compound; symmetry; functional; result; expt.
spinel MnFe2O4; Fd-3m; RPBE; "rigidity modulus μ of the isotropic aggregate 51.3 GPa; polycrystalline elastic modulus E 137 GPa; Poisson's ratio of a randomly oriented polycrystal 0.336; C11 184 GPa; C12 116 GPa; C13 116 GPa"; -
monoclinic NiNaO2; -; rev-vdW-DF2; "rigidity modulus μ of the isotropic aggregate 68.7 GPa; polycrystalline elastic modulus E 173 GPa; Poisson's ratio of a randomly oriented polycrystal 0.257; C11 170 GPa; C12 92.7 GPa; C13 60.8 GPa"; -
Mn2SiO4 olivine; -; BEEF-vdW; "rigidity modulus μ of the isotropic aggregate 41.4 GPa; polycrystalline elastic modulus E 110 GPa; Poisson's ratio of a randomly oriented polycrystal 0.331; C11 138 GPa; C12 79.1 GPa; C13 71.0 GPa"; shear modulus 53.1 GPa (single crystal, 295 K, Brillouin spectroscopy), Poisson's ratio 0.32 (single crystal, 295 K, Brillouin spectroscopy)
hcp Zn; P63/mmc; r²SCAN; "rigidity modulus μ of the isotropic aggregate 44.4 GPa; polycrystalline elastic modulus E 112 GPa; Poisson's ratio of a randomly oriented polycrystal 0.266; C11 200 GPa; C12 49.7 GPa"; shear modulus 36 GPa (hcp, polycrystal), Young's modulus 105 GPa (rolled), Poisson's ratio 0.24 (polycrystalline average), C11 161 GPa (hexagonal, single crystal, 298 K, adiabatic), C12 34.2 GPa (hcp)
rock-salt TbN; -; optB88-vdW; "rigidity modulus μ of the isotropic aggregate 125 GPa; polycrystalline elastic modulus E 300 GPa; Poisson's ratio of a randomly oriented polycrystal 0.200; C11 347 GPa; C12 76.9 GPa; C13 76.9 GPa"; -
ulexite (NaCaB5O6(OH)6·5H2O); -; rev-vdW-DF2; "rigidity modulus μ of the isotropic aggregate 19.7 GPa; polycrystalline elastic modulus E 50.9 GPa; Poisson's ratio of a randomly oriented polycrystal 0.291; C11 82.4 GPa; C12 19.2 GPa; C13 21.8 GPa"; -
tetragonal WBaO4; -; optB86b-vdW; "rigidity modulus μ of the isotropic aggregate 26.0 GPa; polycrystalline elastic modulus E 68.6 GPa; Poisson's ratio of a randomly oriented polycrystal 0.318; C11 98.4 GPa; C12 57.8 GPa; C13 43.8 GPa"; -
layered LiCoO2; R-3m; BEEF-vdW; "rigidity modulus μ of the isotropic aggregate 85.7 GPa; polycrystalline elastic modulus E 215 GPa; Poisson's ratio of a randomly oriented polycrystal 0.253; C11 339 GPa; C12 93.8 GPa; C13 62.7 GPa"; shear modulus 80 GPa (pulse-echo ultrasound), Young's modulus 198 GPa (pulse-echo ultrasound), Poisson's ratio 0.24 (pulse-echo ultrasound)